monoclinic SrYAgSe3 (strontium yttrium silver selenide) [C2/m] was studied in r2SCAN, where its volume equals 26.2 Å³ per atom.

Within r2SCAN, tetragonal BaMoO4 is found to have a volume of 16.8 Å³ per atom. As measured, BaMoO4 (I41/a) has a volume of 16.67 Å³/atom (298 K, diffraction).

trigonal MgUI6 (magnesium uranium iodide) [P-31m] was studied in r2SCAN+rVV10, where its volume equals 41.3 Å³ per atom.

orthorhombic Cr2PdB2 (chromium palladium boride) [Immm] was studied in PBEsol (remark: not the ground state; doubtful), where its volume equals 9.8 Å³ per atom.

sulvanite-type Cu3VTe4 was studied in PBEsol, where its volume equals 24.4 Å³ per atom.

monoclinic Lu2Mo2C3 (lutetium molybdenum carbide) [C2/m] (-0.75% biaxial strain in the (001) plane) was studied in r2SCAN, where its volume equals 14.0 Å³ per atom.

Within r2SCAN, cubic Pd-Hg compound PdHg4 [Im-3m] is found to have a volume of 24.8 Å³ per atom.

cubic Sc-Cu-Zn compound ScCu4Zn [F-43m] was studied in HISS, where its volume equals 13.9 Å³ per atom.

rhombohedral ordered W0.5Mo0.5O3 [R3m] (at 6 GPa) was studied in r2SCAN, where its volume equals 13.6 Å³ per atom.

Within r2SCAN, rhombohedral ordered NaBr0.5Cl0.5 [R-3m] is found to have a volume of 24.1 Å³ per atom.

Within r2SCAN+SOC, cubic Zr-Pd-Cu-Sn compound ZrPdCuSn [F-43m] is found to have a volume of 17.2 Å³ per atom.

hexagonal Co-Pt-Ni compound CoPtNi6 [P-6m2] was studied in PBEsol, where its volume equals 11.1 Å³ per atom.

orthorhombic MgCuZn2O4 (magnesium copper zinc oxide) [Pmm2] was studied in rVV10, where its volume equals 13.1 Å³ per atom.

Within PBEsol, Zr4Si4Se3S [I4mm] is found to have a volume of 17.7 Å³ per atom.

monoclinic Ge2Si2O7 [P2_1] was studied in r2SCAN, where its volume equals 15.3 Å³ per atom.

Within HSE06+D3, Sn12TeS23 [R3] is found to have a volume of 22.3 Å³ per atom.

tetragonal Y-Pt-Ag-Ga compound Y2Pt4AgGa3 [P-4m2] was studied in r2SCAN, where its volume equals 18.6 Å³ per atom.

Within r2SCAN, monoclinic Pb2Mg(BO3)2 [C2/m] is found to have a volume of 11.8 Å³ per atom.

Within r2SCAN, trigonal LiYMgCl6 (lithium yttrium magnesium chloride) [P-31c] is found to have a volume of 23.8 Å³ per atom.

rhombohedral Cs-K-In-Bi compound CsKInBi [R3m] (at 2 GPa) was studied in LAK, where its volume equals 41.1 Å³ per atom.

Within r2SCAN, tetragonal BaC2 (barium carbide) [I4/mcm] is found to have a volume of 19.9 Å³ per atom.

Within r2SCAN, Hf2ScCu3Al6 [C2/m] is found to have a volume of 15.9 Å³ per atom.

Within r2SCAN+rVV10, orthorhombic SbPSe3 [Pnma] is found to have a volume of 24.9 Å³ per atom.

monoclinic Au6Ge2Bi [C2/m] was studied in r2SCAN, where its volume equals 20.4 Å³ per atom.